Simulation summary

compound  symmetry  case  method  remark  result  experiment
MnPd4Au2  P1  -  r2SCAN meta-GGA  -  average volume per atom 15.6 Å3/atom  -
VRh3(100) [Pm-3m]/FeSe2(101) [Pnnm] interface  -  -  r²SCAN+rVV10  this method failed a lab check: work of separation  interfacial work of separation 2.73 J/m2  -
tetragonal Sr2Ca2Mg (110)  I4/mmm  14.7 Å thick film  DFT (PBEsol)  -  density of states within about 0.2 eV of the Fermi energy 1.181 states/eV per atom  -
monoclinic Cd2Ge2As3P  C2  -  r²SCAN with spin–orbit coupling  The undoped crystal's own electrons and holes change the coefficient by 10 μV/K or more up to 10¹⁸ per cm³ at 600 K and up to 10¹⁹ at 900 K, and the second set's often at heavier doping and lower temperature too. Those values hang on the gap, and on giving electrons and holes the same relaxation time. r2SCAN usually makes a gap too narrow. HSE06 gives these bands a gap of 0.83 eV  undoped electrical conductivity over relaxation time at 300 K 0.00019 ×10¹⁸ per Ω m s; undoped electrical conductivity over relaxation time at 600 K 0.035 ×10¹⁸ per Ω m s; undoped electrical conductivity over relaxation time at 900 K 0.27 ×10¹⁸ per Ω m s  -
CaTiSn(PO4)3  R3c  -  r²SCAN+U  -  effective density of states in the valence band at 300 K 6.9e+20 cm^-3; VB1–VB2 splitting in the spin channel of the VBM 0.00 eV; energy separation between the spin-up and spin-down valence-band maxima 2.56 eV  -
tetragonal SrCuF4  I4/mcm  -  r2SCAN meta-GGA  -  average volume per atom 14.1 Å3/atom  volume 14.16 Å³/atom (diffraction)
monoclinic Y2Si9B36C  Cm  -  r2SCAN meta-GGA  -  electron DOS mass mde 0.58 m₀; 300 K effective density of conduction-band states NC 1.1e+19 cm^-3; energy distance from the lowest conduction band to the next 0.01 eV; mh 0.86 m₀; hole DOS effective mass 1.6 m₀; effective density of states in the valence band at 300 K 5.3e+19 cm^-3  -
monoclinic SmYO2(O2)  Cm  -  r2SCAN meta-GGA  -  conduction-band effective mass 1.30 m₀  -
tetragonal CuSc2O4  P4/mmm  -  r2SCAN meta-GGA  -  net magnetization 0.00 μB/atom  -
orthorhombic Cd3TeS2  Fdd2  -  r²SCAN+rVV10 and r²SCAN  -  C44 22.9 GPa; C55 23.0 GPa; C66 8.4 GPa  -
tetragonal SrZn2WN4  I-42m  -  r2SCAN meta-GGA  -  frequency of the strongest IR mode 729 cm^-1; highest infrared intensity among the vibrational modes 4086 km/mol; total infrared intensity 9357 km/mol; frequency of the highest polar LO mode 838 cm^-1  -
trigonal Cd3ZnS3Te  P3m1  -  DFT (PBEsol)  -  min. optical phonon freq. at Γ (imag. as negative) 24.18 cm^-1  -
tetragonal Mg2Pt5B  I4mm  -  r2SCAN meta-GGA  -  G 63.0 GPa; Young's modulus E 166 GPa; Poisson's ratio ν 0.32; crystal density 13.6 g/cm³; B 143 GPa; universal anisotropy factor AU 0.54  -
triclinic BaAg(SeO4)2  P-1  -  r²SCAN shifted to the HSE06 gap  -  long-wavelength index of refraction 1.91; high-frequency dielectric constant ε∞ 3.63; refractive index at 589 nm 2.01; long-wavelength birefringence 0.208; birefringence value (Δn) at λ = 589 nm 0.327; E_onset (direct absorption, α = 1/μm) 2.38 eV  -
2H-MoS2  P63/mmc  N on S's site next to Re on Mo's site  HSE06 hybrid DFT  the donor level of Re_Mo is probably too deep  complex binding energy (N_S′ + Re_Mo^• -> (N_S–Re_Mo)^×, positive if bound) 0.53 eV  -
orthorhombic Ho2AlSi2  Immm  -  r2SCAN meta-GGA  -  ωp (E ∥ a) 3.7 eV; ωp (E ∥ b) 5.0 eV; ωp (E ∥ c) 3.2 eV  -
tetragonal SrCoSn3  I4mm  -  r2SCAN meta-GGA  -  mean Bader effective charge QB of Sr 1.36 e; mean Bader effective charge QB of Co -0.57 e; mean Bader effective charge QB of Sn -0.26 e  -
cubic PrRu4As12  Im-3  point defect Mn_Ru, 1 of 8 replaced  DFT (PBEsol)  -  density of states within about 0.4 eV of the Fermi energy 0.630 states/eV per atom; spin polarisation of the electronic states near the Fermi level 37.98 %; net μ_spin per cell 5.943 μ_B; largest atomic spin magnetic moment 2.152 μ_B  -
orthorhombic Ce3Pt3In2Sn  Amm2  -  r2SCAN meta-GGA  -  Ce 5d partial density of states at the Fermi level per eV per Ce atom 0.54; Ce 4f partial density of states at the Fermi level per eV per Ce atom 2.47; Pt 5d partial density of states at the Fermi level per eV per Pt atom 0.13; In 5s partial density of states at the Fermi level per eV per In atom 0.024; In 5p partial density of states at the Fermi level per eV per In atom 0.51; Sn 5s partial density of states at the Fermi level per eV per Sn atom 0.015  -
tetragonal Ta2Ir2AlSb  I-42d  -  DFT (PBEsol)  -  ΔEf -0.57 eV/atom  -
tetragonal MnPd2Pt5  I4/mmm  -  r2SCAN meta-GGA  -  net magnetization 0.67 μB/atom  -
tetragonal Ca2AgAu4Sn3  P-4m2  -  r2SCAN meta-GGA  -  Fermi-level density of states 0.37 per eV per atom  -
tetragonal Hf2MoCu  P4/mmm  -  r2SCAN meta-GGA  -  ΔEf -0.12 eV/atom  -
orthorhombic LaRh3Sn2  Imma  -  r2SCAN meta-GGA  -  ħω_p 1.98 eV; r.m.s. Fermi speed 4.20 ×10⁵ m/s; bulk resistivity × electron mean free path 58.3 ×10⁻¹⁶ Ω m²; lowest plasma frequency ωp 1.46 eV; highest plasma frequency ωp in any direction 2.55 eV; ρλ product along the best axis 44.3 ×10⁻¹⁶ Ω m²  -
orthorhombic Zr4ON3  Cmmm  -  r2SCAN meta-GGA  -  average atomic basin volume of zirconium from Bader analysis 11.9 Å^3; average atomic basin volume of oxygen from Bader analysis 11.9 Å^3; average atomic basin volume of nitrogen from Bader analysis 12.5 Å^3  -
orthorhombic NbPtAu  Cmcm  -  r2SCAN meta-GGA  -  real permittivity ε′ at 633 nm -6.1; imaginary permittivity ε″ at 633 nm 24  -
orthorhombic Sc2SeS2  Immm  point defect P_S  the study of a defect (r²SCAN, against HSE06's band edges)  -  defect formation energy at mid-gap under the most favorable growth conditions 1.26 eV  -
rhombohedral Li4CePu3S8  R-3m  -  r2SCAN meta-GGA  -  E_hull 16 meV/atom; cohesive energy (E_coh) 4.67 eV/atom; crystal density 5.51 g/cm³; heat of formation with spin-orbit effects included -1.933 eV/atom  -
triclinic NbPtAg3Pd  P1  -  HSEsol  -  density of states within about 0.4 eV of the Fermi energy 0.482 states/eV per atom  -
monoclinic InAl7N5AsP2  Pm  +2% strain along [010], no Poisson relaxation  r2SCAN meta-GGA  -  min. optical phonon freq. at Γ (imag. as negative) 82.57 cm^-1  -
hexagonal La5AgSi3  P-62m  -  r2SCAN meta-GGA  -  occupation n_3p per Si atom 3.0; occupied Si 3p band center relative to the Fermi level -1.55 eV  -
tetragonal La2Zn4InAl3  P-4m2  -  r2SCAN meta-GGA  -  small-sphere absorption in water over the 400–700 nm range 12 μm²/μm³; small-sphere absorption in water over the 700–1350 nm range 5.0 μm²/μm³  -